We ran r²SCAN on orthorhombic CoNi5 (space group Amm2, #38) and found that its plasma energy is 6.32 eV, its root mean square (RMS) electron velocity on the Fermi surface is 3.54 ×10⁵ m/s, its bulk resistivity × electron mean free path is 6.57 ×10⁻¹⁶ Ω m², its minimum plasma energy ħω_p is 5.98 eV, its largest principal plasma frequency is 6.96 eV and its ρ0λ along the best axis is 4.65 ×10⁻¹⁶ Ω m².

When monoclinic BiP (bismuth monophosphide) (space group C2/m, #12) (start: r²SCAN) is calculated with G0W0 from r2SCAN, the excited-electron lifetime at 2 eV from one-shot GW is 14.1 fs, the λ_IMFP of electrons at an energy of 2 eV (G0W0) is 10.3 nm, the G0W0 hole lifetime at 2 eV is 7.9 fs, the hole IMFP at 2 eV (G0W0) is 5.1 nm and the λ_IMFP of electrons at an energy of 5 eV (G0W0) is 1.7 nm.

When cubic V4SiSe4S4 (space group F-43m, #216) is calculated with r²SCAN, the centroid of the V-projected phonon DOS is 228 1/cm, the centroid of the Si-projected phonon DOS is 344 1/cm, the centroid of the Se-projected phonon DOS is 157 1/cm and the centroid of the S-projected phonon DOS is 271 1/cm.

When trigonal Nb5WC3N3 (space group P3m1, #156) is calculated with HSE (remark: doubtful: it includes the strain energy of another functional's geometry), the formation energy from the elements is -0.75 eV/atom.

When monoclinic KSbO2 (space group C2/c, #15) is calculated with r²SCAN, the mean electronic dielectric constant ε∞ is 3.542 and the mean long-wavelength refractive index is 1.882.

When tetragonal ZnAg2SiTe4 (space group I-42m, #121) is calculated with PBEsol0, the calculated minimum vertical band gap is 1.485 eV.

When the Pm-3m YAg(100)/P-3m1 Hf2N2S(01-11) interface is calculated with r2SCAN+rVV10, the smallest cross-interface atomic separation is 2.20 Å and the interface dipole is -0.49 eV.

Experimentally, AuMg (Pm-3m) has a volume of 17.31 Å³/atom (diffraction). We ran r²SCAN on CsCl-type AuMg and found that its mean atomic volume is 17.5 Å3/atom.

We ran r²SCAN on rhombohedral PdIrF6 (space group R-3, #148) and found that its ⟨q_Bader⟩(Pd) is 1.36 e, its ⟨q_Bader⟩(Ir) is 2.20 e and its ⟨q_Bader⟩(F) is -0.59 e.

We ran HSE on a chemically disordered alloy of CuGa(Te1−xSx)2 (x = 0.75) (space group I-42d, #122) and found that its calculated E_gap is 1.56 eV.

We ran PBEsol+DMFT at 600 K with a fixed double counting, paramagnetic on Ti3Mn3N (space group Fd-3m) (double counting: fixed, bands: pbesol, kelvin: 600) and found that its paramagnetic DMFT band gap is 0.0 eV, its DMFT mass renormalization is 1.44, its linear specific-heat coefficient γ (DMFT, per f.u.) is 11.7 mJ/(mol K²), its maximum single-axis long-lived local moment of the paramagnetic phase from DMFT is 0.53 μB and its largest equal-time local moment along one axis in DMFT is 2.08 μB.

We ran r2SCAN with HSE06 band edges on crystalline Ta3Pd on an a-ZrO2 substrate (remark: a learned potential made the glass; doubtful) and found that its p-type barrier height is 4.007 eV.

We ran r2SCAN+rVV10 on the Fm-3m BaF2(110)/F-43m NbFeSb(110) interface and found that its W_sep is 0.96 J/m^2, its smallest cross-interface atomic separation is 2.12 Å and its interface dipole is -2.35 eV.

In experiments on PbTe (Fm-3m), the cohesive energy is 465 kJ/mol (heats of formation). In experiments on PbTe (cubic, Fm-3m), the density is 8242 kg/m³, or 8.242 g/cm³ (300 K) and the formation enthalpy is -68.6 kJ/mol (298 K). We ran r2SCAN+rVV10 on tetragonal PbTe (lead monotelluride) (space group I4/mmm, #139) and found that its formation energy relative to the convex hull is 105 meV/atom, its cohesive energy is 3.19 eV/atom, its mass density is 7.64 g cm⁻³ and its energy of formation including the spin-orbit interaction is -0.309 eV/atom.

We ran r²SCAN on cubic DyAg4Cd (space group F-43m, #216) (remark: 4f moments left out) and found that its magnetic moment per atom is 0.00 Bohr magnetons per atom.

We ran r2SCAN+rVV10 shifted to the HSE06 gap on orthorhombic GaCl2 (digallium tetrachloride) (space group Pnna, #52) and found that its threshold energy for direct absorption of 1 per micrometer is 4.83 eV, its calculated onset energy in excess of the band gap Eg is 0.28 eV, its threshold energy for direct absorption of 10 per micrometer is 5.02 eV, its direct absorption coefficient at 589 nm is 0.00 per μm and its ideal solar cell efficiency η (thickness L = 0.5 μm, direct absorption) is 0.0 %.